At the PBEsol, harmonic level, AlCmO3 [R-3c] shows an upper bound over lower bound of the lowest phononic bandgap from DFT-PBEsol (taken as 1 without a gap) of 1, a phonon zero-point energy (ZPE) with the PBEsol functional of 68.0 meV per atom, a PBEsol vibrational entropy S_vib at 298 K of 2.39 k_B per atom and an isochoric heat capacity at T = 298 K from harmonic lattice dynamics (DFT-PBEsol) of 2.26 k_B per atom. According to PBEsol, harmonic, TaTc2Sb [Fm-3m] (element: Sb) has an upper bound over lower bound of the lowest phononic bandgap from DFT-PBEsol (taken as 1 without a gap) of 1, a phonon zero-point energy (ZPE) with the PBEsol functional of 30.7 meV per atom, a PBEsol vibrational entropy S_vib at 298 K of 131.2 J/(mol K), an isochoric heat capacity at T = 298 K from harmonic lattice dynamics (DFT-PBEsol) of 94.4 J/(mol K), an average Sb vibrational frequency (PBEsol) of 163 cm-1 and a DFT-PBEsol per-axis ⟨u²⟩^(1/2) of Sb at T = 298 K of 0.058 Å. At the PBEsol, harmonic level, 1T-Li2NiO2 shows an upper bound over lower bound of the lowest phononic bandgap from DFT-PBEsol (taken as 1 without a gap) of 1, a phonon zero-point energy (ZPE) with the PBEsol functional of 72.2 meV per atom, a PBEsol vibrational entropy S_vib at 298 K of 76.5 J/(mol K) and an isochoric heat capacity at T = 298 K from harmonic lattice dynamics (DFT-PBEsol) of 92.5 J/(mol K). At the PBEsol, harmonic level, ThTc2Si2 [I4/mmm] shows an upper bound over lower bound of the lowest phononic bandgap from DFT-PBEsol (taken as 1 without a gap) of 1.4, a phonon zero-point energy (ZPE) with the PBEsol functional of 40.2 meV per atom and a PBEsol vibrational entropy S_vib at 298 K of 153.0 J/(mol K). According to PBEsol, harmonic, HfSi [Cmcm] has an upper bound over lower bound of the lowest phononic bandgap from DFT-PBEsol (taken as 1 without a gap) of 1.92, a phonon zero-point energy (ZPE) with the PBEsol functional of 44.0 meV per atom and a PBEsol vibrational entropy S_vib at 298 K of 53.8 J/(mol K). According to PBEsol, harmonic, BaMg2Sb2 [I4/mmm] (element: Ba) has an upper bound over lower bound of the lowest phononic bandgap from DFT-PBEsol (taken as 1 without a gap) of 1.41, a phonon zero-point energy (ZPE) with the PBEsol functional of 25.1 meV per atom, a PBEsol vibrational entropy S_vib at 298 K of 206.5 J/(mol K), an average Ba vibrational frequency (PBEsol) of 57 cm-1, a Ba-sublattice mean force constant with the PBEsol functional of 29 N/m and a DFT-PBEsol per-axis ⟨u²⟩^(1/2) of Ba at T = 0 K of 0.0489 Å. At the PBEsol, harmonic level, LiGe [P4/mmm] shows an upper bound over lower bound of the lowest phononic bandgap from DFT-PBEsol (taken as 1 without a gap) of 1.21, a phonon zero-point energy (ZPE) with the PBEsol functional of 39.7 meV per atom, a PBEsol vibrational entropy S_vib at 298 K of 58.2 J/(mol K) and an isochoric heat capacity at T = 298 K from harmonic lattice dynamics (DFT-PBEsol) of 45.0 J/(mol K). According to PBEsol, harmonic, BaIn2O4 [Fd-3m] has an upper bound over lower bound of the lowest phononic bandgap from DFT-PBEsol (taken as 1 without a gap) of 1.06, a phonon zero-point energy (ZPE) with the PBEsol functional of 50.4 meV per atom and a PBEsol vibrational entropy S_vib at 298 K of 177.1 J/(mol K). According to PBEsol, harmonic, Ca3Y5P4 [R-3m] (element: Ca) has an upper bound over lower bound of the lowest phononic bandgap from DFT-PBEsol (taken as 1 without a gap) of 1.04, a phonon zero-point energy (ZPE) with the PBEsol functional of 33.3 meV per atom, a PBEsol vibrational entropy S_vib at 298 K of 390 J/(mol K), an average Ca vibrational frequency (PBEsol) of 111 cm-1 and a Ca-sublattice mean force constant with the PBEsol functional of 31 N/m. At the PBEsol, harmonic level, KAuS2 [P4/mbm] (element: K) shows an upper bound over lower bound of the lowest phononic bandgap from DFT-PBEsol (taken as 1 without a gap) of 1.33, a phonon zero-point energy (ZPE) with the PBEsol functional of 32.5 meV per atom, a PBEsol vibrational entropy S_vib at 298 K of 144.0 J/(mol K), an average K vibrational frequency (PBEsol) of 102 cm-1, a K-sublattice mean force constant with the PBEsol functional of 25 N/m and a DFT-PBEsol per-axis ⟨u²⟩^(1/2) of K at T = 0 K of 0.0677 Å. At the PBEsol, harmonic level, Zr2N [P42/mnm] shows an upper bound over lower bound of the lowest phononic bandgap from DFT-PBEsol (taken as 1 without a gap) of 1.58, a phonon zero-point energy (ZPE) with the PBEsol functional of 53.3 meV per atom and a PBEsol vibrational entropy S_vib at 298 K of 69.0 J/(mol K). At the PBEsol, harmonic level, NbRhGe [Pnma] (element: Ge) shows an upper bound over lower bound of the lowest phononic bandgap from DFT-PBEsol (taken as 1 without a gap) of 1.07, a phonon zero-point energy (ZPE) with the PBEsol functional of 35.1 meV per atom, a PBEsol vibrational entropy S_vib at 298 K of 90.0 J/(mol K), an average Ge vibrational frequency (PBEsol) of 221 cm-1, a Ge-sublattice mean force constant with the PBEsol functional of 232 N/m and a DFT-PBEsol per-axis ⟨u²⟩^(1/2) of Ge at T = 0 K of 0.0356 Å. According to PBEsol, harmonic, BaLuPt2 [Pmmn] has an upper bound over lower bound of the lowest phononic bandgap from DFT-PBEsol (taken as 1 without a gap) of 1, a phonon zero-point energy (ZPE) with the PBEsol functional of 16.0 meV per atom and a PBEsol vibrational entropy S_vib at 298 K of 195.6 J/(mol K). At the PBEsol, harmonic level, LuOF [R-3m] shows an upper bound over lower bound of the lowest phononic bandgap from DFT-PBEsol (taken as 1 without a gap) of 1, a phonon zero-point energy (ZPE) with the PBEsol functional of 53.4 meV per atom and a PBEsol vibrational entropy S_vib at 298 K of 70.8 J/(mol K). At the PBEsol, harmonic level, Ba3Er4O9 [R3] shows an upper bound over lower bound of the lowest phononic bandgap from DFT-PBEsol (taken as 1 without a gap) of 1, a phonon zero-point energy (ZPE) with the PBEsol functional of 47.1 meV per atom, a PBEsol vibrational entropy S_vib at 298 K of 448 J/(mol K) and an isochoric heat capacity at T = 298 K from harmonic lattice dynamics (DFT-PBEsol) of 342 J/(mol K). According to PBEsol, harmonic, BaBe2N2 [I4/mcm] has an upper bound over lower bound of the lowest phononic bandgap from DFT-PBEsol (taken as 1 without a gap) of 1.03, a phonon zero-point energy (ZPE) with the PBEsol functional of 88.7 meV per atom and a PBEsol vibrational entropy S_vib at 298 K of 86.0 J/(mol K). At the PBEsol, harmonic level, NaLiNiH4 [Pmmm] shows an upper bound over lower bound of the lowest phononic bandgap from DFT-PBEsol (taken as 1 without a gap) of 1.06, a phonon zero-point energy (ZPE) with the PBEsol functional of 129.3 meV per atom, a PBEsol vibrational entropy S_vib at 298 K of 102.9 J/(mol K) and an isochoric heat capacity at T = 298 K from harmonic lattice dynamics (DFT-PBEsol) of 96.6 J/(mol K). According to PBEsol, harmonic, ThIrSn [P-62m] (element: Sn) has an upper bound over lower bound of the lowest phononic bandgap from DFT-PBEsol (taken as 1 without a gap) of 1, a phonon zero-point energy (ZPE) with the PBEsol functional of 20.8 meV per atom, a PBEsol vibrational entropy S_vib at 298 K of 127.2 J/(mol K), an average Sn vibrational frequency (PBEsol) of 143 cm-1, a Sn-sublattice mean force constant with the PBEsol functional of 153 N/m and a DFT-PBEsol per-axis ⟨u²⟩^(1/2) of Sn at T = 0 K of 0.0334 Å. At the PBEsol, harmonic level, Li2MoO4 [C2] shows an upper bound over lower bound of the lowest phononic bandgap from DFT-PBEsol (taken as 1 without a gap) of 1.48, a phonon zero-point energy (ZPE) with the PBEsol functional of 73.3 meV per atom, a PBEsol vibrational entropy S_vib at 298 K of 137.2 J/(mol K) and an isochoric heat capacity at T = 298 K from harmonic lattice dynamics (DFT-PBEsol) of 127.4 J/(mol K). Experimentally, Li2MoO4 (R-3) has a standard entropy of 135.9 J/(mol K) (298.15 K, low-temperature calorimetry) and a heat capacity of 132.4 J/(mol K) (298.15 K, low-temperature calorimetry). At the PBEsol, harmonic level, ThMgGe [I4/mmm] shows an upper bound over lower bound of the lowest phononic bandgap from DFT-PBEsol (taken as 1 without a gap) of 1.16, a phonon zero-point energy (ZPE) with the PBEsol functional of 28.3 meV per atom and a PBEsol vibrational entropy S_vib at 298 K of 106.8 J/(mol K). According to PBEsol, harmonic, PbGeTeO6 [P312] has an upper bound over lower bound of the lowest phononic bandgap from DFT-PBEsol (taken as 1 without a gap) of 1.03, a phonon zero-point energy (ZPE) with the PBEsol functional of 67.4 meV per atom and a PBEsol vibrational entropy S_vib at 298 K of 188.1 J/(mol K). According to PBEsol, harmonic, PrCoO3 [R-3c] has an upper bound over lower bound of the lowest phononic bandgap from DFT-PBEsol (taken as 1 without a gap) of 1.04, a phonon zero-point energy (ZPE) with the PBEsol functional of 60.4 meV per atom and a PBEsol vibrational entropy S_vib at 298 K of 104.5 J/(mol K). At the PBEsol, harmonic level, NaCaScF6 [P3] shows an upper bound over lower bound of the lowest phononic bandgap from DFT-PBEsol (taken as 1 without a gap) of 1, a phonon zero-point energy (ZPE) with the PBEsol functional of 50.0 meV per atom, a PBEsol vibrational entropy S_vib at 298 K of 202.5 J/(mol K) and an isochoric heat capacity at T = 298 K from harmonic lattice dynamics (DFT-PBEsol) of 192.6 J/(mol K). According to PBEsol, harmonic, Y3InBr3 [Pm-3m] (element: Y) has an upper bound over lower bound of the lowest phononic bandgap from DFT-PBEsol (taken as 1 without a gap) of 1.09, a phonon zero-point energy (ZPE) with the PBEsol functional of 21.4 meV per atom, a PBEsol vibrational entropy S_vib at 298 K of 299.6 J/(mol K), an average Y vibrational frequency (PBEsol) of 125 cm-1, an Y-sublattice mean force constant with the PBEsol functional of 94 N/m and a DFT-PBEsol per-axis ⟨u²⟩^(1/2) of Y at T = 0 K of 0.043 Å.